crystal; symmetry; system; method; result; experimental value
cubic CdF2; -; -; LDA; theoretical E_gap 2.8 eV; band gap 8.0 eV (approximate)
Tl4HgTe3; Iba2; -; r2SCAN+rVV10; "ρ_calc 8.94 g cm⁻³; atomization energy per atom 2.50 eV atom⁻¹"; -
Ag2ThAs2; P6_3/mmc; -; HSE06; "ρ_calc 8.66 g cm⁻³; E_compound − E_competing phases 114 meV/atom"; -
ordered CuBr0.5Cl0.5; R-3m; -; r2SCAN; atomic volume 18 Å³/atom; -
SrPtS; Pnma; gap: HSE06, wavelength: 589, thickness: 500; r2SCAN+rVV10 with independent particles and HSE06's gap, at long wavelengths; "n(0) (IPA) 3.20; static birefringence Δn (IPA) 0.643"; -
PF3; P6_3mc; -; HSE06; theoretical E_gap 7.3 eV; -
W; Im-3m; +1% biaxial strain in the (111) plane; MACE-MPA-0 (machine-learned potential); atomic volume 16 Å³/atom; unstrained W (Im-3m): volume 15.85 Å³/atom (diffraction)
rock-salt CaS; Fm-3m; +2.4% biaxial strain in the (001) plane; MACE-MPA-0 (machine-learned potential); atomic volume 24 Å³/atom; unstrained CaS (Fm-3m): volume 23.03 Å³/atom (diffraction)